DFT results

Calculations on KAc2IrO6(O2) (P2/m) with DFT (r2SCAN) yield an energy above hull (E_hull) of 67 meV per atom, an E_coh of 5.18 eV atom⁻¹, a DOS at EF of 0.26 per eV per atom, a Sommerfeld constant without mass enhancement of 7.3 mJ/(mol K²), a density ρ of 7.71 g/cc and an energy of formation including the spin-orbit interaction of -2.036 eV atom⁻¹. Calculations on Sr3V2O6 (P-1) with r²SCAN+U yield a S_vib(50 K) of 14 J/(mol K), a S_vib(100 K) of 59 J/(mol K), a S_vib(200 K) of 160 J/(mol K), a S_vib(298 K) of 242 J/(mol K), a S_vib(600 K) of 415 J/(mol K) and a S_vib(1000 K) of 550 J/(mol K). With DFT (r2SCAN), we obtain for Y5Sc4Al4 (C2/m) an energy above hull (E_hull) of 36 meV per atom, an E_coh of 4.22 eV atom⁻¹, a DOS at EF of 0.78 per eV per atom, a Sommerfeld constant without mass enhancement of 23.9 mJ/(mol K²) and a density ρ of 3.68 g/cc. Calculations on Ni2Se3 (R-3m) with PBEsol+DMFT yield an electronic specific heat coefficient Cel/T of 6.820 mJ/(mol K²). With DFT (PBEsol), we obtain for CaSnSe2 (R-3m) a lowest q = 0 optical phonon frequency ν_opt (minus sign if imaginary) of 67.86 cm^-1, a mean linear thermal expansivity at 300 K of 17.39 10⁻⁶/K, a linear thermal expansion coefficient perpendicular to the c axis at 300 K of 20.11 10⁻⁶/K, a CTE ∥ c at 300 K of 11.97 10⁻⁶/K, a Grüneisen coefficient at a temperature of 300 K of 1.819 and a Cp(300 K) of 99.56 J/(mol K). Experiment gives unstrained Nb3Sn (Pm-3n) a Sommerfeld coefficient of 54 mJ/(mol K²) (0 K, sintered powder, in 52 kG field). With PBEsol+DMFT, we obtain for A15 Nb3Sn (Pm-3n) (-3% biaxial strain in the (110) plane) an electronic specific heat coefficient Cel/T of 13.028 mJ/(mol K²). Calculations on CoSn2 (Fm-3m) with PBEsol+DMFT yield an electronic specific heat coefficient Cel/T of 4.632 mJ/(mol K²). With PBEsol+DMFT, we obtain for Ti6Nb2PdPt3 (I4mm) an electronic specific heat coefficient Cel/T of 40.84 mJ/(mol K²). Calculations on MoW7 (P4/mmm) with PBEsol+DMFT yield an electronic specific heat coefficient Cel/T of 10.024 mJ/(mol K²). Measurements on PdTe (P63/mmc) find a Sommerfeld coefficient of 6.3 mJ/(mol K²) (below 10 K, from the heat capacity, on a polycrystal). Calculations on kotulskite (PdTe) (+3.38% shear strain between [1-100] and [0001]) with PBEsol+DMFT yield an electronic specific heat coefficient Cel/T of 2.356 mJ/(mol K²). Calculations on V12AlSn2Sb (Pmmm) with DFT (r2SCAN) yield an energy above hull (E_hull) of 49 meV per atom, an E_coh of 4.46 eV atom⁻¹, a DOS at EF of 1.11 per eV per atom, a Sommerfeld constant without mass enhancement of 41.8 mJ/(mol K²), a density ρ of 7.01 g/cc and an energy of formation including the spin-orbit interaction of -0.163 eV atom⁻¹. Calculations on Ce6Mg23As (Fm-3m) with DFT (r2SCAN) yield an energy above hull (E_hull) of 0.0 meV per atom, an E_coh of 2.40 eV atom⁻¹, a DOS at EF of 0.65 per eV per atom, a Sommerfeld constant without mass enhancement of 45.9 mJ/(mol K²) and a density ρ of 3.17 g/cc. Calculations on PdCuSn (I4mm) with DFT (r2SCAN) yield an energy above hull (E_hull) of 113 meV per atom, an E_coh of 3.97 eV atom⁻¹, a DOS at EF of 0.28 per eV per atom, a Sommerfeld constant without mass enhancement of 2.01 mJ/(mol K²), a density ρ of 9.94 g/cc and an energy of formation including the spin-orbit interaction of -0.217 eV atom⁻¹. With r²SCAN+rVV10, we obtain for TiNb2Se4S2 (R3m) an energy above hull (E_hull) of 83 meV per atom, an E_coh of 5.05 eV atom⁻¹, a DOS at EF of 0.32 per eV per atom, a Sommerfeld constant without mass enhancement of 6.75 mJ/(mol K²) and a density ρ of 5.26 g/cc. Calculations on Mg6Cu2Zn (Immm) with DFT (r2SCAN) yield an energy above hull (E_hull) of 36 meV per atom, an E_coh of 2.23 eV atom⁻¹, a DOS at EF of 0.34 per eV per atom, a Sommerfeld constant without mass enhancement of 7.11 mJ/(mol K²) and a density ρ of 3.36 g/cc. With PET-OMAD-S (machine-learned potential), we obtain for CdAlSbSe (R3m) an absolute entropy at 298.15 K of 152.00 J/(mol K). Calculations on ScFe3Co8Ga4 (R-3m) with DFT (r2SCAN) yield an energy above hull (E_hull) of 35 meV per atom, an E_coh of 4.45 eV atom⁻¹, a DOS at EF of 0.42 per eV per atom, a Sommerfeld constant without mass enhancement of 15.8 mJ/(mol K²) and a density ρ of 8.46 g/cc. Calculations on Mg3Pd4As (R-3m) with DFT (r2SCAN) yield an energy above hull (E_hull) of 50 meV per atom, an E_coh of 3.67 eV atom⁻¹, a DOS at EF of 0.28 per eV per atom, a Sommerfeld constant without mass enhancement of 5.20 mJ/(mol K²) and a density ρ of 7.63 g/cc. Calculations on Ni2FeRhO6 (R3) with r²SCAN+U yield a S_vib(50 K) of 5 J/(mol K), a S_vib(100 K) of 30 J/(mol K), a S_vib(200 K) of 102 J/(mol K), a S_vib(298 K) of 170 J/(mol K), a S_vib(600 K) of 320 J/(mol K) and a S_vib(1000 K) of 442 J/(mol K). With DFT (r2SCAN), we obtain for La2MgNi3Sb4 (P-4m2) an energy above hull (E_hull) of 90 meV per atom, an E_coh of 4.09 eV atom⁻¹, a DOS at EF of 0.35 per eV per atom, a Sommerfeld constant without mass enhancement of 8.3 mJ/(mol K²), a density ρ of 7.42 g/cc and an energy of formation including the spin-orbit interaction of -0.718 eV atom⁻¹. With r²SCAN, quasi-harmonic to first order, at constant pressure, with the electrons' part, if any, we obtain for santarosaite (CuB2O4) a heat capacity at constant pressure at 300 K (r2SCAN) of 93.1 J/(mol K). Experiment gives ThS2 (Pnma) a standard entropy of 96.2 J/(mol K) (298.15 K). Calculations on PbCl2-type ThS2 (Pnma) with DFT (r2SCAN) yield a S_vib(50 K) of 12.0 J/(mol K), a S_vib(100 K) of 33.6 J/(mol K), a S_vib(200 K) of 71.1 J/(mol K), a S_vib(298 K) of 97.5 J/(mol K), a S_vib(600 K) of 147.6 J/(mol K) and a S_vib(1000 K) of 185.4 J/(mol K). With DFT (r2SCAN), we obtain for Pt3In co-doped with Pd (7 of 15 Pt sites) and Pb (1 of 5 In sites) a relative formation volume of -10.37 %, a formation energy (E_form) of -0.4173 eV/atom and an energy relative to competing phases of 0.0161 eV/atom. Calculations on Mn7Ru6 (C2) with DFT (r2SCAN) yield an energy above hull (E_hull) of 209 meV per atom, an E_coh of 4.56 eV atom⁻¹, a DOS at EF of 0.62 per eV per atom, a Sommerfeld constant without mass enhancement of 19.1 mJ/(mol K²) and a density ρ of 9.56 g/cc.